crystal & space group & case & functional & remark & result & measured \\
\hline
Rb2Bi2Ga2O7 & P-3m1 & - & r2SCAN & - & E above hull 1 meV/atom; atomization energy per atom 4.17 eV/atom; volumetric mass density 5.48 g/cc; E_form (SOC) -1.681 eV/atom & - \\
C15 ZrFe2 & Fd-3m & - & PBEsol & - & total magnetic moment per atom 0.97 μB/atom & net moment 1.15 μB/atom (at 4.2 K, from the saturation magnetisation, on a single crystal) \\
SrCuBr4 & I4/mcm & - & PBEsol+DMFT & - & largest lasting magnetic moment of any d shell in the paramagnetic regime 0.048 Bohr magnetons; largest instantaneous d-electron local moment 0.336 Bohr magnetons; mass enhancement factor 1.009 & - \\
B in place of Si at the interface of C49-TiSi2(010) on Si(001) & - & 1.69×10¹⁴ per cm² & r2SCAN & another sort of site lies lower; the contact is strongly strained; the reference site may not be converged; an idealized interface; this method failed its lab check & segregation energy relative to bulk silicon -0.58 eV; E_interface − E_bulk(C49-TiSi2) of the dopant 0.46 eV; impurity energy difference between bulk C49-TiSi2 and bulk Si, E(C49-TiSi2) − E(Si) -1.04 eV & - \\
stannite Cu2HgSiTe4 & I-42m & +0.8% uniaxial strain along [100] & r2SCAN & without LO-TO splitting & maximum zone-center phonon frequency (no LO-TO splitting) 349 cm⁻¹ & - \\
monoclinic Hf4SSe6Te & Cm & atomically thin sheet, 2 ML & r²SCAN+D3(BJ) & - & theoretical band gap 0.52 eV & - \\
orthorhombic Ta3Rh4Pd & Pmma & - & r2SCAN & - & unscreened Drude ħω_p 3.00 eV; smallest eigenvalue of the unscreened plasma frequency tensor 2.59 eV; lowest plasmon excitation energy 10.19 eV; solar absorptance of an opaque sample 38 %; daylight transmittance of a 10 nm film 15 %; hyperbolic bandwidth 0.00 eV & - \\
triclinic Cu2ZnSnSeS3 & P1 & self-localized electron & r2SCAN & no self-trapped carrier was found & self-trapping energy 0.00 eV & - \\
rhombohedral Nb3WO6 & R3 & - & HSE06 & doubtful: it includes the strain energy of another functional's geometry & heat of formation -2.02 eV/atom & - \\
monoclinic K3VO2(SO4)2 & P21 & - & r2SCAN & signs depend on the cell's orientation & electronic contribution to the Pockels coefficient r22 -1.85 pm/V; electronic contribution to the Pockels coefficient r32 0.04 pm/V; electronic contribution to the Pockels coefficient r41 -0.31 pm/V; electronic contribution to the Pockels coefficient r63 -0.29 pm/V; electronic contribution to the Pockels coefficient r43 0.04 pm/V; electronic contribution to the Pockels coefficient r52 -0.30 pm/V & - \\
hexagonal HfMn2 & P63/mmc & - & r2SCAN & - & Hf-site μ_spin magnitude (incl. SOC) 0.22 Bohr magnetons & - \\
monoclinic C9H9N & P21/c & - & r²SCAN+rVV10 & - & E above hull 242 meV/atom; atomization energy per atom 4.95 eV/atom; volumetric mass density 1.23 g/cc & - \\